Q: What does r²SCAN give for monoclinic RaSc2F8 (space group C2/m)?
A: The hole effective mass mh* at 26° from the (001) normal is 7.6 mₑ, the hole effective mass along the b axis is 17 mₑ and the hole effective mass along a direction 4° from [10−1] is 19 mₑ.

Q: What does HSE06 give for hexagonal Cs2Pt (space group P63/mmc)?
A: The clamped-ion dielectric permittivity ε(∞) is 5.98, the refr. index is 2.45, the birefringence Δn is 0.104, the reflectivity below the band gap is 0.176 and the electronic polarizability αe is 17.0 Å³ per formula unit.

Q: What does r²SCAN give for tetragonal TaRh (space group P4/mmm)?
A: The wavelength of the dip in R(λ) is 720 nm and the reflectance at the dip minimum is 48 %.

Task: estimate the r²SCAN result for orthorhombic Pr6N3S4Cl (space group Pnma).
Answer: effective mass of electrons 1.50 mₑ

Task: estimate the r2SCAN with HSE06 band edges result for substitutional B on the Si site (B_Si) in monoclinic Ca4Al2Si2O11 (space group C2).
Answer: (0/+) donor level above the valence band 0.41 eV, donor ionization energy (0/+) 6.16 eV, acceptor ionization energy (-/0) 1.08 eV and (-/0) acceptor level below the conduction band 5.48 eV

Q: What does rVV10 give for rhombohedral HfSn2Se6 (space group R-3) (+3.6% uniaxial strain along [11-20]) (remark: without LO-TO splitting)?
A: The highest phonon wavenumber at q = 0 (without LO–TO splitting) is 202 cm-1.

Task: estimate the r²SCAN result for monoclinic RhNbO4 (space group C2/m).
Answer: Rh-site Vzz 2.14 ×10²¹ V/m², Rh quadrupolar asymmetry parameter ηQ 0.13, Nb-site Vzz -2.54 ×10²¹ V/m², Nb quadrupolar asymmetry parameter ηQ 0.44, magnitude of the Nb quadrupole coupling constant 19.6 MHz and highest pure quadrupole resonance frequency of niobium 3.22 MHz

Task: estimate the r2SCAN+U+rVV10 result for monoclinic RbCuMoCl6 (space group C2).
Answer: energy above the convex hull 40 meV per atom and D_calc 3.01 g/cc

Task: estimate the HSE06 with spin–orbit coupling result for the AlN/InxGa1−xN (x = 0.0625) heterojunction grown on GaN(0001) (remark: this method failed a lab check: barrier for holes).
Answer: VBM of the first layer relative to the second layer -0.576 eV

Task: estimate the r2SCANh result for B1 RbBr.
Answer: aggregate shear modulus 7.10 GPa, isotropic Young's modulus 18.2 GPa, isotropic transverse contraction ratio 0.283, c11 34.3 GPa, c12 3.9 GPa and c13 3.9 GPa
Experiment gives it a shear modulus of 6.46 GPa (rock salt, single crystal, 300 K, Hill average of measured single-crystal constants, ultrasonic pulse), a Young's modulus of 17 GPa (polycrystal, 298 K), a Poisson's ratio of 0.298 (isotropic average of measured elastic constants), a C11 of 31.52 GPa (cubic, single crystal, 300 K) and a C12 of 4.8 GPa (single crystal).

Q: What does r2SCAN with spin–orbit coupling give for electrons in Hf2TiNi4Sb4 (space group I-42m) (remark: The undoped crystal's own electrons and holes change the coefficient by 10 μV/K or more up to 10¹⁸ per cm³ at 600 K and up to 10¹⁹ at 900 K, and the second set's often at heavier doping and lower temperature too. Those values hang on the gap, and on giving electrons and holes the same relaxation time. HSE06 gives these bands a gap of 0.73 eV)?
A: The thermoelectric power at 900 K and a carrier density of 1e+18 cm⁻³ is -65 uV/K, the thermoelectric power at 900 K and a carrier density of 1e+19 cm⁻³ is -314 uV/K, the thermoelectric power at 900 K and a carrier density of 1e+20 cm⁻³ is -348 uV/K and the thermoelectric power at 900 K and a carrier density of 1e+21 cm⁻³ is -168 uV/K.

Task: estimate the r²SCAN result for SrRh2Sn2 (space group I4/mmm).
Answer: intraband plasma frequency 3.88 eV, vF,rms 6.36 ×10⁵ m/s, ρλ 21.8 ×10⁻¹⁶ Ω m², min. plasma freq. 3.43 eV, maximum Drude plasma frequency 4.64 eV and ρλ along the most favorable axis 18.1 ×10⁻¹⁶ Ω m²

Q: What does r2SCAN+U give for monoclinic MgMnV4O12 (space group C2)?
A: The hole effective mass along [10−1] is 11 mₑ, the hole effective mass along the b axis is 17 mₑ and the hole effective mass mh* at 24° from the (001) normal is 32 mₑ.

Q: What does PBEsol give for tetragonal Nb4TaC5 (space group I4/m)?
A: The formation energy is -0.64 eV per atom.

Task: estimate the r²SCAN result for tetragonal Cu4AuZn4 (space group I4/mmm).
Answer: hyperbolic bandwidth 0.00 eV and mean imaginary part of the interband dielectric function from 800 to 2500 nm 17

Task: estimate the TM result for rhombohedral Pt (space group R-3m).
Answer: atomic volume 15.1 Å³ per atom
In experiments on Pt (Fm-3m), the volume is 15.09 Å³/atom (diffraction).

Q: What does r²SCAN give for tetragonal LiCmMo2O8 (space group I-4)?
A: The 2p-projected electron count per O site in the occupied bands is 4.7 and the occupied O 2p band centre relative to the VBM is -2.68 eV.

Q: What does r2SCAN+U give for triclinic LiMg8Mn2ScV3O15 (space group P1)?
A: The bulk modulus B0 is 164 GPa.

Task: estimate the r²SCAN result for tetragonal BaZn2Ge2 (space group P4/nmm).
Answer: L* (CIELAB colour) 76, a* -2, b* (CIELAB color) -5 and chroma (C*ab) 5

Task: estimate the r²SCAN result for tetragonal Fe5Pt4Au (space group P4/mmm).
Answer: ε2^inter(3 eV) 15 and ε2^inter(5 eV) 6.8

Task: estimate the r²SCAN result for tetragonal Na5Tb4Si4O16F (space group I-4).
Answer: elastic stiffness C16 -5.9 GPa

Task: estimate the HSE06 result for Mg on Cu's site in CuCdAlTe3 (space group Cm).
Answer: (0/+) donor level above the valence band 1.49 eV and donor ionization energy (0/+) 0.02 eV

Task: estimate the r2SCAN+rVV10 with HSE06 band edges result for Pt (100) (Fm-3m) on a Bi2GeO5 (110) (Cmc21) substrate (remark: this method failed a lab check: a barrier's change between two metals on one substrate).
Answer: Schottky barrier height for electrons 1.86 eV and Schottky barrier height for holes 1.67 eV

Q: What does r²SCAN give for ScZr2 (space group Cmcm)?
A: The mean imaginary part of the interband dielectric function from 800 to 2500 nm is 40.

Q: What does PET-OMat-S (machine-learned potential) give for tetragonal PtMn4 (space group I4/m) (remark: not the ground state)?
A: The formation energy is -0.13 eV per atom.

Q: What does HSE06 give for Si on C's site next to interstitial N in 4H-SiC (space group P63mc) (remark: Si_C–N_i(0) is lower with its parts further apart; Si_C–N_i can rearrange into a lower defect)?
A: The metastable (0/+) donor level above the valence band is 2.31 eV, the metastable donor ionization energy (0/+) is 0.83 eV, the metastable acceptor ionization energy (-/0) is 2.28 eV and the metastable (-/0) acceptor level below the conduction band is 0.86 eV.

Task: estimate the r2SCAN+DMFT at 600 K with no U on the anions result for monoclinic Na2Ti4O9 (space group C2/m) (double counting: following, bands: r2scan, kelvin: 600).
Answer: magnetic-ion PDOS normalized to the total DOS at the poorer DMFT gap edge (0 when the gap is absent or determined by a wide band) 0.00 %

Task: estimate the HSE06 result for orthorhombic AgAuF7 (space group Pnma).
Answer: calculated smallest direct gap 2.76 eV and calculated band gap including spin-orbit coupling 2.66 eV

Task: estimate the r2SCAN+rVV10 result for Ia-3 Sc2O3(110) on Ia-3 In2O3(110).
Answer: ideal work of separation 3.03 J m⁻², shortest distance across the interface 2.08 Å and interface dipole potential -0.790 eV

Q: What does SevenNet-0 (machine-learned potential) give for orthorhombic Li2GeSe3 (space group Imm2)?
A: The formation energy is -0.79 eV per atom.

Task: estimate the a dielectric-dependent hybrid with spin–orbit coupling result for the PbZrxHf1−xO3 (x = 0.75)/LaInO3 heterojunction grown on LaInO3(001).
Answer: VBM of the first layer relative to the second layer 0.690 eV, calculated Eg(first layer) 3.492 eV and calculated Eg(second layer) 4.780 eV

Task: estimate the r2SCAN+rVV10 result for Immm Nb3B4(001) on P-3m1 La2O3(0001).
Answer: shortest distance across the interface 2.10 Å and interface dipole potential 1.36 eV